Computed values

Pd2Sb [Cmc21] by HSE06+SOC → undoped Seebeck coefficient (a, 300 K) -2 μV/K, undoped Seebeck coefficient (a, 600 K) 0 μV/K, undoped Seebeck coefficient (a, 900 K) 5 μV/K, undoped Seebeck coefficient (b, 300 K) 1 μV/K, undoped Seebeck coefficient (b, 600 K) 6 μV/K, undoped Seebeck coefficient (b, 900 K) 14 μV/K
triclinic Mn1 O8 P2 Sr1 Zn1 [No. 2] by r²SCAN+U → hole mass (at 6° from [111]) 40 m_e
LaAg2GaSn [P4/nmm] by r2SCAN meta-GGA → field gradient Vzz (La) 5.15 ×10²¹ V/m², field gradient's asymmetry (La) 0.00, quadrupole coupling size (La) 25.6 MHz, highest NQR line (La) 5.49 MHz, field gradient Vzz (Ga) -4.99 ×10²¹ V/m², field gradient's asymmetry (Ga) 0.00
amorphous Ge16Ag13Te71 by r²SCAN with HSE06's shift (remark: a learned potential made the glass) → refractive index at 1550 nm 5.002
orthorhombic Ge2 Mg1 O5 [No. 63] by r2SCAN meta-GGA → lattice constant a 3.602 Å, lattice constant b 9.674 Å, lattice constant c 9.706 Å, density 4.900 g/cm³, mean distance to the nearest neighbour 1.858 Å, mean distance from Ge to its 6 nearest neighbours 1.919 Å
CoAl2Si [Cmc21] by r2SCAN meta-GGA → density 4.36 g/cm³, cohesive energy 4.45 eV/atom, states at Fermi level 0.305 per eV per atom
cubic O7 Ti1 V2 [No. 205] by r2SCAN meta-GGA → electronic permittivity 4.86, ionic permittivity 39.7, refractive index 2.20, birefringence 0.000, reflectance below the gap 0.141, electronic polarisability 21.1 Å³ per formula unit
hexagonal Al12 Ce3 Ru4 [No. 194], V_Ru^0, site 2a at 0 0 0, Ru-rich by r2SCAN meta-GGA → unrelaxed formation energy 3.10 eV, change of net moment 0.0 μB
YTiIr2 [P4/mmm] by HSE12s → density of states within about 0.2 eV of the Fermi level 0.642 states/eV per atom, mean Fermi velocity 3.683 10⁵ m/s
orthorhombic Ni1 Rb1 S3 U1 [No. 63] by r2SCAN meta-GGA → states at Fermi level with spin-orbit coupling 0.29 per eV per atom
orthorhombic Hf1 La1 O5 Sc1 [No. 43] by r2SCAN meta-GGA → formation energy -3.8 eV/atom
tetragonal Ba3 Hf2 O5 S2 [No. 139], at 300 K by r2SCAN meta-GGA → lattice thermal conductivity 4.8 W/(m K), isotopically pure lattice thermal conductivity 4.8 W/(m K), lattice thermal conductivity in 100 nm grains 3.4 W/(m K), lattice thermal diffusivity 2.4 mm²/s, isochoric heat capacity 1.98 MJ/(m³ K), heat capacity weighted anharmonic linewidth percent of frequency 2.0
orthorhombic As3 In5 S3 [No. 25], at 300 K by r²SCAN+rVV10 → median free path (heat carriers) 71 nm, median speed (heat carriers) 1.7 km/s, median lifetime (heat carriers) 40 ps
tetragonal Co9 Gd1 Si4 [No. 140] by r2SCAN meta-GGA → net magnetic moment 1.2 μB/atom; vs experiment: saturation moment per atom 0.3581 μB (polycrystal, 3 K, SQUID magnetometry)
SmNi2Sb2 [P4/nmm] by r2SCAN meta-GGA → mean interband ε2 from 800 to 2500 nm 32
orthorhombic copper zinc germanium sulfide [No. 40], +0.75% biaxial strain in the (100) plane by DFT (PBEsol) → density of states within about 0.4 eV of the Fermi level 0.310 states/eV per atom, energy relative to the unstrained cell 0.513 meV/atom, mean in-plane stress, positive in tension 0.634 GPa
monoclinic Bi2 In1 O6 Y1 [No. 14], electrons by HSE06+SOC → Seebeck coefficient at 300 K (doping 1e+18 per cm³) -620 μV/K, Seebeck coefficient at 300 K (doping 1e+19 per cm³) -422 μV/K, Seebeck coefficient at 300 K (doping 1e+20 per cm³) -227 μV/K, Seebeck coefficient at 300 K (doping 1e+21 per cm³) -63 μV/K
GaInSb (Ga content 37.8%) [No. 216], random alloy by HSE06 hybrid DFT → computed band gap with spin-orbit coupling 0.23 eV, computed gap bowing 0.43 eV
orthorhombic Au1 Ba2 Hf1 Se5 [No. 36] by r²SCAN+rVV10 → states at the Fermi level 0.18 per eV per atom
monoclinic F4 Sr1 Zn1 [No. 14] by r2SCAN meta-GGA → elastic constant (C11) 119 GPa, elastic constant (C12) 70.0 GPa, elastic constant (C13) 52.2 GPa, elastic constant (C22) 134 GPa, elastic constant (C23) 67.8 GPa, elastic constant (C33) 110 GPa
CaBi2ZrS6 [P2/c] by r2SCAN meta-GGA → computed least direct gap 2.23 eV
monoclinic Bi4 La2 Sb2 Sc3 Th1 [No. 12] by r2SCAN meta-GGA → shear modulus 35 GPa, Young's modulus 88 GPa
cubic Co2 Zn1 Zr1 [No. 225] by r2SCAN meta-GGA → mean Bader charge (Zr) 1.41 e, mean Bader charge (Co) -0.65 e, mean Bader charge (Zn) -0.10 e
rhombohedral Ag1 Bi6 Pt1 [No. 148] by r²SCAN+rVV10 → reflectance (450 nm) 68 %, reflectance (550 nm) 70 %, reflectance (633 nm) 74 %, reflectance (650 nm) 75 %
monoclinic Al2 Br7 K1 [No. 14] by r²SCAN+rVV10 → highest phonon frequency 459 cm-1, mean phonon frequency 146 cm-1, Debye temperature of the mean phonon frequency 280 K, widest phonon gap 75 cm-1, zero point energy 27.1 meV/atom, isochoric specific heat at 298 K 0.357 J/(g K)
triclinic K1 O8 Os2 [No. 2] by r²SCAN+rVV10 → plasma frequency 0.58 eV, rms Fermi velocity 0.78 ×10⁵ m/s, resistivity times mean free path 124 ×10⁻¹⁶ Ω m², lowest plasma frequency 0.47 eV, highest plasma frequency 0.65 eV, resistivity times mean free path along best axis 104 ×10⁻¹⁶ Ω m²
monoclinic O4 Se4 Ti1 Y4 [No. 12] by r²SCAN+SOC → valence spin splitting 0.00 meV, valence spin splitting coefficient α 0.00 eV Å, conduction spin splitting 0.00 meV, conduction spin splitting coefficient α 0.00 eV Å
TaCr3Al2C2 [P3m1] by r²SCAN+SOC → orbital moments (spins along [1 2 −2], Ta) 0.001 μB
P6/mmm SrAg5(0001) on Fm-3m Mg2Sn(111) by r²SCAN+rVV10 with HSE06 band edges (remark: this method failed a lab check: a barrier's change between two metals on one substrate) → electron barrier 0.01 eV, hole barrier 0.03 eV
Pt0.943Po0.057S2 [No. 164], random alloy by r²SCAN+rVV10 → mixing energy 18.5 meV/atom, interaction parameter 1.032 eV per shared site, density 7.46 g/cm³, volume above Vegard's law 1.2 %
cubic Ca2 H6 Ru1 [No. 225] by r2SCAN meta-GGA → computed band gap 2.8 eV
monoclinic lithium boron nitride [No. 14], electrons by r²SCAN+SOC → Seebeck coefficient at 600 K (doping 1e+18 per cm³) -611 μV/K, Seebeck coefficient at 600 K (doping 1e+19 per cm³) -414 μV/K, Seebeck coefficient at 600 K (doping 1e+20 per cm³) -224 μV/K, Seebeck coefficient at 600 K (doping 1e+21 per cm³) -76 μV/K